DFT results

formula	symmetry	case	functional	remark	result	expt.
Sc2HfZr4	R3m	-	r2SCAN meta-GGA	-	Vzz(Hf) 13.2 ×10²¹ V/m²; EFG asymmetry (Hf) 0.00; magnitude of the Hf quadrupole coupling constant 1078 MHz; highest Hf NQR frequency 231 MHz	-
NbO	I-4m2	-	r2SCAN meta-GGA	doubtful	average volume per atom 12.6 A^3/atom	NbO (Pm-3m): volume 12.44 Å³/atom (diffraction)
La2Ni3GaSi4	P-4m2	-	r2SCAN meta-GGA	-	magnitude of the Ga quadrupole coupling constant 20.4 MHz; highest Ga NQR frequency 10.2 MHz	-
BaZnIrO5	C2/c	-	r²SCAN and HSE06	-	wavenumber ν̃ of the most intense IR line 579 cm⁻¹; integrated molar absorption coefficient of the strongest IR band 2356 km/mol; total integrated IR intensity 12175 km/mol; highest polar LO phonon frequency 807 cm⁻¹	-
LuYCr2O8	F222	-	r²SCAN+U	-	energy above the hull (EAH) 6 meV atom⁻¹; density 5.32 g/cm^3	-
KWO3	Cmcm	-	r2SCAN meta-GGA	-	average volume per atom 13.6 A^3/atom	-
WMoSSe3	P21/m	two-dimensional structure, 1-layer slab	r²SCAN+D3(BJ)	doubtful	surface electron affinity 4.03 eV	-
Na3ErCl6	P21/c	-	r²SCAN+rVV10	-	per-atom electron population of the occupied Er(5d) states 1.7; per-atom electron population of the occupied Cl(3p) states 5.6; barycentre of the filled part of the Cl 3p band referenced to the valence band edge Ev -1.09 eV	-
A15 Nb3Ir	-	-	PBEsol+DMFT	-	largest persistent d-electron local moment in the paramagnet 0.044 μ_B; largest instantaneous d-electron local moment 1.719 μ_B	-
cubic Cs2AgSbCl6	-	-	optB86b-vdW	-	formation enthalpy -1.50 eV atom⁻¹	-
Al0.375Ga0.625P/GaP on GaP(001)	-	-	HSE06 with spin–orbit coupling	-	band offset CBM(GaP) − CBM(Al0.375Ga0.625P) 0.220 eV; band offset VBM(Al0.375Ga0.625P) − VBM(GaP) -0.217 eV; theoretical bandgap of Al0.375Ga0.625P 2.21 eV; theoretical bandgap of GaP 2.22 eV	-
BaSr2Y6O12	P-6	-	r2SCAN meta-GGA	-	specific heat at constant volume at 298 K 0.423 kJ/(kg K)	-
L12-ordered AgCu3	-	-	mBEEF	-	formation enthalpy 0.08 eV atom⁻¹	-
Ca3RhGa3Ge2	P-62m	-	r2SCAN meta-GGA	-	ωp 3.81 eV; square root of the mean-square Fermi velocity 4.11 ×10⁵ m/s; ρ0λ product 16.7 ×10⁻¹⁶ Ω m²; min. plasma freq. 3.23 eV; Drude plasma energy (maximum over directions) 4.07 eV; ρ0λ along the best axis 16.0 ×10⁻¹⁶ Ω m²	-
alpha-TeO2	P41212	Sn on Te's site	r²SCAN with HSE06 band edges	further charges may be stable	charge-state transition level (0/−) referenced to the VBM 2.26 eV; charge-state transition level (0/−) under the CBM 1.90 eV; charge-state transition level (−/2−) referenced to the VBM 2.34 eV; charge-state transition level (−/2−) under the CBM 1.81 eV	-
WMoSe4	P-6m2	Se_W	DD-RSH-CAM	further charges may be stable	charge-state transition level (0/−) referenced to the VBM 0.97 eV; charge-state transition level (0/−) under the CBM 0.45 eV	-
corundum-type Ga2O3	-	-	DFT (PBEsol)	-	lowest photon energy hν with α ≥ 10 μm⁻¹ 4.168 eV; reflectance (589 nm) 13.49 %; real refractive index (589 nm) 2.161; imaginary refractive index (589 nm) 0.000; real refractive index (193 nm) 2.648; imaginary refractive index (193 nm) 0.473	Ga2O3 (R-3c): refractive index 2.01 (film, 269 nm, at 633 nm, spectroscopic ellipsometry)
PtC2O4	P21/c	-	r²SCAN+rVV10	-	average volume per atom 12.2 A^3/atom	-
PbZr3O8	I-42m	-	r2SCAN meta-GGA	-	modulus of rigidity 46.8 GPa; Young's modulus 129 GPa; transverse contraction ratio 0.38; density 7.18 g/cm^3; bulk modulus 172 GPa; elastic anisotropy (universal index) 6.3	-
C15H12ClNO2	C2	-	r²SCAN+rVV10	-	electron band mass 4.10 m_e	-
struvite-type TlMgPO4·6H2O	-	-	r²SCAN+rVV10	-	Vzz(Tl) -6.87 ×10²¹ V/m²; EFG asymmetry (Tl) 0.46; Vzz(Mg) 0.53 ×10²¹ V/m²; EFG asymmetry (Mg) 0.44; magnitude of the Mg quadrupole coupling constant 2.55 MHz; highest Mg NQR frequency 0.740 MHz	-
CaCu2O4	Pmna	-	PET-OMAD-S (machine-learned potential)	-	shear modulus (VRH average) 33.53 GPa; E_VRH 88.45 GPa; isotropic Poisson ratio (VRH) 0.319; vL (polycrystal) 5.285 km s⁻¹; vt (polycrystal) 2.724 km s⁻¹; ΘD (elastic) 395.2 K	-
LaPdPO	P4/nmm	-	r2SCAN meta-GGA	-	interband imaginary permittivity ε″ at 0.5 eV 12; interband imaginary permittivity ε″ at 0.75 eV 2.7; interband imaginary permittivity ε″ at 1 eV 1.8; interband imaginary permittivity ε″ at 1.25 eV 1.6; interband imaginary permittivity ε″ at 1.5 eV 0.99; interband imaginary permittivity ε″ at 2 eV 1.8	-
AlNbO4	Cmmm	biaxially strained by -1% in the (100) plane	MACE-MPA-0+D3(BJ) (machine-learned potential)	-	strain energy 3.634 meV atom⁻¹; average in-plane stress (tensile positive) -5.691 GPa	-